Ca<sub>2</sub>Cu<sub>11</sub>N (Pmmm) by the learned potential PET-MAD, at its own relaxed structure and not DFT's -> volume V after geometry optimisation with a machine-learned force field 14.17 A^3/atom, MLFF-predicted E<sub>form</sub> after MLFF relaxation -0.093 eV atom⁻¹, energy relative to competing phases from a machine-learning potential at its own optimized geometries 100 meV per atom
silicon(IV) sulfide (SiS<sub>2</sub>) (Cmmm) by the learned potential PET-MAD, at its own relaxed structure and not DFT's -> volume V after geometry optimisation with a machine-learned force field 24.38 A^3/atom, MLFF-predicted E<sub>form</sub> after MLFF relaxation -0.712 eV atom⁻¹, energy relative to competing phases from a machine-learning potential at its own optimized geometries 47 meV per atom [experimental value: SiS2 (I-42d): volume = 21.34 Å³/atom (diffraction); SiS2 (Ibam): formation enthalpy = -250.6 kJ/mol (298 K)]